CeMoO4Cl (Pc): calculated and measured properties

Volume. Calculations give 15.75 Å³/atom with r²SCAN, 16.53 Å³/atom with B3LYP, 15.89 Å³/atom with HSE06, 17.03 Å³/atom with RPBE, 15.46 Å³/atom with r2SCAN+rVV10, 15.73 Å³/atom with r2SCANh, 15.87 Å³/atom with PBE0, 15.59 Å³/atom with optB88-vdW, 14.44 Å³/atom with LDA, 14.98 Å³/atom with PBEsol, 15.58 Å³/atom with r2SCAN+D4, 16.2 Å³/atom with PBE+U, 16.97 Å³/atom with BLYP and 16.02 Å³/atom with PBE. Measurements give 15.71 Å³/atom (297 K, diffraction).